Simulation summary

Within DFT-HSE06, MgGa2Se4 (R3m) is found to have a computed band gap Eg of 0.53 eV. When MgGa2Se4 (defect chalcopyrite-like, tetragonal, I-4) is measured, the band gap is 2.96 eV (powder, 300 K, UV-Vis-NIR diffuse reflectance). Within DFT-r2SCAN, Sc4NiRh2Zn (R-3m) is found to have a real relative permittivity (n² − k²) at 633 nm of -2.5 and an ε2 at 633 nm of 7.6. Within r²SCAN+SOC, free carriers (electrons) in orthorhombic indium(II) sulfide (InS) (Pnnm) is found to have a thermoelectric power at 300 K and a carrier density of 1e+18 cm⁻³ of -441 uV/K, a thermoelectric power at 300 K and a carrier density of 1e+19 cm⁻³ of -248 uV/K and a thermoelectric power at 300 K and a carrier density of 1e+20 cm⁻³ of -91 uV/K. The (201̄) surface of monoclinic FeRh₆B₃ (Cm) was studied in DFT-r2SCAN, where its surface formation energy equals 2.19 J/m^2. triclinic Mn₇(PO₄)₆ (P1̄) was studied in DFT-r2SCAN (remark: without scattering by spins), where its lattice thermal conductivity κa at 300 K from r2SCAN BTE calculations equals 1.61 W/(m K), its phonon thermal conductivity along b at 300 K from r²SCAN Boltzmann transport calculations equals 1.12 W/(m K), its phonon thermal conductivity along the c axis at 300 K from r2SCAN Boltzmann transport calculations equals 1.21 W/(m K), its Tr(κL)/3 of the isotopically pure material at 300 K (BTE, r2SCAN functional) equals 1.26 W/(m K) and its lattice thermal conductivity along the most conductive direction at 300 K (BTE, r2SCAN) equals 1.62 W/(m K). Within DD-RSH-CAM, As_Al in wurtzite aluminium arsenide (remark: further charges may be stable) is found to have a transition level ε(2+/1+) measured from the VBM of 0.67 eV, a transition level ε(2+/1+) measured down from the CBM of 1.86 eV, a transition level ε(1+/0) measured from the VBM of 1.11 eV, a transition level ε(1+/0) measured down from the CBM of 1.43 eV, a transition level ε(0/2−) measured from the VBM of 2.28 eV and a transition level ε(0/2−) measured down from the CBM of 0.26 eV. Ga_S in chalcopyrite copper gallium disulfide (I4̄2d) was studied in r²SCAN with HSE06 band edges, where its no-phonon line energy for electron trapping by the defect in charge state +1 equals 1.16 eV, its structural relaxation energy after a defect of charge +1 captures an electron equals 0.19 eV, its average vibrational quantum for electron capture by a centre of charge +1 equals 26 meV, its HR factor S, lower limit (e⁻ capture, charge state +1) equals 7.6, its configuration-coordinate crossing-point barrier for electron capture by the +1 charge state equals 1.21 eV and its peak emission energy Eem for electron capture at charge +1 (if radiative) equals 0.97 eV. cubic Pt₃Rh (Pm3̄m) (keeping the Mn₃Rh lattice) was studied in PET-OMat-S (machine-learned potential), where its frequency of the lowest Γ-point optical mode (negative values denote imaginary frequencies) equals 178.6 1/cm.